Mg5TeO6(TeO3)2 [R3] by r²SCAN+rVV10 => mean atomic volume 12.4 Å³ per atom
Heusler Rh₂CuSn by DFT (r2SCAN) => mean atomic volume 14.6 Å³ per atom; vs experimental value: volume = 14.51 Å³/atom (diffraction)
cerium oxychloride [P4/nmm, tetragonal] by r²SCAN+U => mean atomic volume 19.1 Å³ per atom; vs experimental value: volume = 19.08 Å³/atom (diffraction)
lithium gallium oxide [I4̄2d, tetragonal] by DFT (r2SCAN) => mean atomic volume 10.7 Å³ per atom; vs experimental value: LiGaO2 (Pna21): volume = 10.75 Å³/atom (diffraction)